| Crystal | Space group | Case | Theory | Result | observed |
|---|---|---|---|---|---|
| Mg-Li-Cu compound Mg3LiCu2 | P4/mmm, no. 123 | keeping the Mg3LiAg2 lattice | DFT (r2SCAN) | nearest-neighbor distance averaged over all atoms 2.845 Å; mean bond length between the Cu site and its 14 nearest neighbours 3.019 Å | - |
| zinc hafnium tin oxide (Zn4HfSnO8) | P2/m, no. 10 | neutral O vacancy (next to 1 Sn and 2 Zn), supercell size: 28 atoms | hybrid DFT (HSE06) | calculated maximum gap around the Fermi energy 2.736 eV; calculated E_gap (HOMO-LUMO) 2.736 eV | - |
| rubidium thorium bromide (Rb3ThBr7) | Cm, no. 8 | - | r2SCAN+rVV10 | NN Th–Br separation 2.87 Å; NN Rb–Br separation 3.29 Å | - |
| Zn3Sr2As2O2 | I4/mmm, no. 139 | - | r2SCAN + SOC | hole-band spin splitting 0.00 meV; valence-band spin-splitting coefficient α 0.00 eV Å; magnitude of the conduction-band spin splitting 0.00 meV; coefficient α of the linear-in-k spin splitting in the conduction band 0.00 eV Å | - |
| Cu-Ag-In compound CuAgIn | Ima2, no. 46 | - | DFT (r2SCAN) | shear elastic modulus 32.0 GPa; tensile modulus 86.0 GPa; ν 0.35; density 9.22 g cm⁻³; bulk modulus 93.0 GPa; AU 1.3 | - |
| Fe-Ni-Ga compound Fe2Ni5Ga | Fmmm, no. 69 | - | DFT (r2SCAN) | normalized volume derivative of the magnetic moment, (V/M)(dM/dV) 0.64; bulk modulus 196 GPa | - |
| Gd2ReO5 | I4/m | - | DFT (r2SCAN) | formation energy per atom -3.01 eV/atom | - |
| C18H16O6 | P-1, no. 2 | - | r2SCAN+rVV10 | calculated bandgap energy 1.46 eV | - |
| α-TeO2 | P41212, no. 92 | (001) surface, outermost layer O, subsurface Te, from the bulk band edges | hybrid DFT (HSE06) | surface ionization energy 6.66 eV | - |
| lithium cerium neptunium sulfide (Li4CeNp3S8) | R-3m, no. 166 | - | DFT (r2SCAN) | total magnetic moment per atom 0.69 μ_B/atom | - |
| lead zirconium oxide (PbZrO3) | Cm, no. 8 | - | DFT (PBEsol) | average volume per atom 14.3 Å³/atom | PbZrO3 (Pbam): volume = 14.27 Å³/atom (100 K, diffraction) |
| Th2Ni17-type Fe17Lu2 | - | - | DFT (r2SCAN) | Lu 5d orbital occupancy per atom 2.4; Lu 5d-band center vs. EF (occupied states) -2.27 eV; Lu 4f orbital occupancy per atom 14; Lu 4f-band center vs. EF (occupied states) -4.25 eV; Fe 3d orbital occupancy per atom 6.8; Fe 3d-band center vs. EF (occupied states) -2.38 eV | - |
| TlMgCrF6 | Ima2 | - | r2SCAN+U | energy above hull (E_hull) 0.0 meV per atom; density 4.86 g cm⁻³; formation enthalpy with spin-orbit coupling -3.080 eV/atom | - |
| Ba-Sr-Au compound BaSrAu | Pbca, no. 61 | - | DFT (r2SCAN) | principal component of the electric field gradient at the barium site 4.76 ×10²¹ V/m²; electric field gradient asymmetry η at the barium nucleus 0.23; magnitude of the Ba quadrupole coupling constant 27.1 MHz; highest Ba NQR frequency 13.7 MHz; principal component of the electric field gradient at the strontium site 4.81 ×10²¹ V/m²; electric field gradient asymmetry η at the strontium nucleus 0.25 | - |
| chromium indium phosphide (Cr6InP) | Pm-3, no. 200 | - | SevenNet-l3i5 (machine-learned potential) | average volume per atom 12.4 Å³/atom | - |
| lanthanum copper phosphide (LaCu6P2) | P4/mmm, no. 123 | - | DFT (r2SCAN) | volume-specific absorption cross-section σ_abs/V of a small sphere in H₂O (400–700 nm) 19 μm²/μm³; volume-specific absorption cross-section σ_abs/V of a small sphere in H₂O (700–1350 nm) 6.7 μm²/μm³ | - |